When KPbCoCl5 (C2/c) is calculated with r2SCAN+U+rVV10, the maximum local spin magnetic moment μ_spin within a sphere is 2.59 Bohr magnetons.

When Sr2MnCrN4 (Pmmn, #59) is calculated with r²SCAN, the maximum local spin magnetic moment μ_spin within a sphere is 3.43 Bohr magnetons.

When MnIn2F6 (P-1) is calculated with r2SCAN+U, the maximum local spin magnetic moment μ_spin within a sphere is 4.16 Bohr magnetons.

We ran r²SCAN on FeCoGa2 (P4/mmm, #123) and found that its maximum local spin magnetic moment μ_spin within a sphere is 2.29 Bohr magnetons.

We ran r²SCAN on ThCr2Si2-type LaCo2P2 and found that its maximum local spin magnetic moment μ_spin within a sphere is 0.70 Bohr magnetons. Measurements on it find an ordered moment of 0.44 μB (for Co, by neutron diffraction, on a polycrystal).

When LaFeZr2N4 (Cmcm, #63) is calculated with r²SCAN, the maximum local spin magnetic moment μ_spin within a sphere is 2.35 Bohr magnetons.

When La11Mn4Ge6 (C2/m, #12) is calculated with r²SCAN, the maximum local spin magnetic moment μ_spin within a sphere is 3.81 Bohr magnetons.

We ran r2SCAN+U on Li5VO4 (P-1, #2) and found that its maximum local spin magnetic moment μ_spin within a sphere is 1.53 Bohr magnetons.